First-principles data

ZnSrOSe in Cmc2_1, #36 by DFT (r2SCAN) → k²_max (thickness-shear mode) 4.3 %, maximum e31,f 0.43 C m⁻², highest piezoelectric harvester figure of merit 2.1 GPa
FeGe(OH)6 in P1 by HSE06+D3 (remark: D3 may have made this false; in the model cell's axes, which needn't be the real crystal's) → C11 175 GPa, C12 40.3 GPa, C13 42.7 GPa, C33 192 GPa, C44 41.6 GPa, C66 45.9 GPa
AuCs3Te2 in R-3c, #167 by r²SCAN + SOC → spin splitting ΔEVB 0.00 meV, valence-band spin-splitting strength αv 0.00 eV Å, magnitude of the conduction-band spin splitting 0.00 meV, conduction band spin splitting parameter αc 0.00 eV Å
Cu2GaAlS4 in I-4 by Boltzmann equation in r²SCAN → Wigner coherence term as a fraction of the total lattice thermal conductivity at 300 K (r2SCAN, Boltzmann transport) 1.00 %, ratio of maximum to minimum directional lattice thermal conductivity at 300 K from the Boltzmann transport equation with the r2SCAN functional 1.05, lattice thermal conductivity along the least conductive direction at 300 K (BTE, r2SCAN) 7.93 W/(m·K), average phonon linewidth-to-frequency ratio at 300 K from the Boltzmann transport equation with r2SCAN 2.70 %, r2SCAN direction-averaged lattice thermal conductivity κL at 300 K 8.2 W/(m·K)
NbC (100) (Fm-3m) with a BaMoO3 (100) (Pm-3m) overlayer by r²SCAN+rVV10 → work of separation per unit area 1.56 J m⁻², shortest film–substrate distance 2.12 Å, contact potential difference -0.443 eV
SnAgNaTe2 in Pnma, #62, H interstitial (H_i) by the study of a defect (r²SCAN+rVV10, against HSE06's band edges) → ΔHf of the defect at EF = E_VBM + Eg/2 in its most favorable growth limit 1.61 eV
Ge-fresnoite (barium titanium germanate) in P4bm, #100 by DFT (r2SCAN) → position of the strongest Raman peak 226 1/cm, area fraction of the most intense Raman line in per cent 20, absolute Raman efficiency of the dominant peak 83 ×10⁻⁹ per cm per sr, total Raman scattering efficiency S 420 ×10⁻⁹ per cm per sr, average electronic dielectric constant 3.28
InNaP2Se3S3 in P1, #1, on the lattice of NaAlP2Se3S3 by M08-SO → calculated lowest direct bandgap 4.871 eV
PtAg4 in R-3m by DFT (r2SCAN) → spectral reflectance R(λ) at 450 nm 58 %, spectral reflectance R(λ) at 550 nm 68 %, spectral reflectance R(λ) at 633 nm 79 %, spectral reflectance R(λ) at 650 nm 80 %
Be8Zn2Li3B3O16 in Pc, #7 by DFT (r2SCAN) → volumetric mass density 3.53 g/cc, decomposition energy (negative if stable) 40 meV/atom, E_coh per atom 5.81 eV per atom
TaN (100) (Fm-3m) with a ThTe (110) (Pm-3m) overlayer, lattice match 2 by r²SCAN+rVV10 → work of separation per unit area 1.78 J m⁻², shortest film–substrate distance 2.58 Å, contact potential difference -0.447 eV
ordered GaSe0.5S0.5 in R3m, #160, two-dimensional structure, 3 layers by r²SCAN+D3(BJ) → calculated band gap Eg 1.87 eV
KF·2H2O in Pmc2_1, #26 by r²SCAN+rVV10 shifted to the HSE06 gap → refractive index in the long-wavelength limit 1.38, high-frequency dielectric constant ε∞ 1.90, n(589 nm) 1.39, Δn(λ → ∞) 0.006, 589 nm birefringence 0.006, Abbe no. 94; vs measured: refractive index 1.352 (at 589 nm)
ScRhTe in F-43m, +2.25% biaxial strain in the (001) plane by optB86b-vdW → average volume per atom 21.1 Å3/atom
GaPtV in P6_3/mmc, #194 by DFT-PBEsol (remark: not the ground state; doubtful) → compression modulus 206 GPa
PbCuNi2 in Fm-3m, #225 by hybrid DFT (HSE06) → compression modulus 142 GPa
copper germanium telluride in Cm, #8 by DFT (LDA) → near-Fermi-level density of states (DOS, window half-width ≈ 0.4 eV) 0.265 states/eV per atom
pyrope (Al2Mg3Si3O12), Al vacancy defect (Vac_Al) by r²SCAN with HSE06 band edges → free-to-bound emission linewidth at 300 K (electron capture in charge state -2) 0.86 eV
Ca6Se5S (010) surface in C2/m, #12, Ca2Se2-terminated, with Ca2SeS beneath by r²SCAN+rVV10 → offset of occupied surface levels above the VB edge 0.57 eV, scalar surface stress ½ Tr f (positive if tensile) 0.7 N/m
Fe2TiV3P6O24 in P1, #1 by r²SCAN+U → magnetic moment per atom 0.36 μB/atom
La2MgCoAl in P4/mmm by DFT (r2SCAN) → average volume of lanthanum atoms by Bader partitioning 27.4 Å3, average volume of magnesium atoms by Bader partitioning 30.6 Å3, average volume of cobalt atoms by Bader partitioning 25.6 Å3, average volume of aluminum atoms by Bader partitioning 22.0 Å3
Al2CS in I-42d, #122, C vacancy defect (Vac_C) by r²SCAN with HSE06 band edges (remark: further charges may be stable) → emission bandwidth at 300 K for hole capture by a center of charge +1 0.46 eV
FeP2TeO8 in P-1, #2 by r²SCAN+U → 3d orbital population per Fe atom (occupied states) 6.2, centroid of the occupied Fe 3d PDOS (E_VBM = 0) -3.15 eV, 3p orbital population per P atom (occupied states) 1.0, centroid of the occupied P 3p PDOS (E_VBM = 0) -6.85 eV, 5s orbital population per Te atom (occupied states) 1.6, centroid of the occupied Te 5s PDOS (E_VBM = 0) -10.27 eV
half-Heusler BiPdLa by hybrid DFT (HSE06) → length of lattice vector a 6.907 Å; vs measured: a = 6.82 Å
GaInB2Sb4 in Amm2, #38 by DFT-PBEsol → average volume per atom 24.1 Å3/atom
ScHfCo2Al4 in Amm2 by DFT (r2SCAN) → abs(CQ) for Hf 2084 MHz, frequency of the uppermost Hf NQR line 430 MHz
Ti6CN in P-31c, #163 by DFT (r2SCAN) → plasma frequency ωp 1.76 eV, root-mean-square Fermi velocity 1.45 ×10⁵ m/s, resistivity–mean free path product (ρλ) 25.1 ×10⁻¹⁶ Ω m², ħω_p,min 1.65 eV, maximum plasma frequency 1.81 eV, best-axis ρλ 23.2 ×10⁻¹⁶ Ω m²
Co8PdPtNi4 in Pm by PET-OMat-S (machine-learned potential) → average volume per atom 11.7 Å3/atom
AuAsSe in Pca2_1, #29 by r²SCAN+rVV10 and r²SCAN (remark: signs depend on the cell's orientation) → piezoelectric coefficient d15 1.4 pC/N, piezoelectric coefficient d24 4.3 pC/N, piezoelectric coefficient d31 -6.5 pC/N, piezoelectric coefficient d32 1.1 pC/N, piezoelectric coefficient d33 3.0 pC/N
CdLiNaTe2 in P3m1, #156 by r²SCAN+rVV10 → zz component of the Na electric-field-gradient tensor in its principal axis system 0.09 ×10²¹ V/m², EFG asymmetry parameter η at the Na site 0.00, abs(CQ) for Na 0.225 MHz, frequency of the uppermost Na NQR line 0.113 MHz, zz component of the Li electric-field-gradient tensor in its principal axis system 0.081 ×10²¹ V/m², EFG asymmetry parameter η at the Li site 0.00
Al3HfSc4 in P4/mmm, #123 by DFT (r2SCAN) → CIELAB lightness L* 79, a* value 4, b* value 2, CIE 1976 a,b chroma 4
C36H36Fe2O2S2Sn in P1, #1 by r²SCAN+rVV10 → zz component of the Sn electric-field-gradient tensor in its principal axis system 12.6 ×10²¹ V/m², EFG asymmetry parameter η at the Sn site 0.83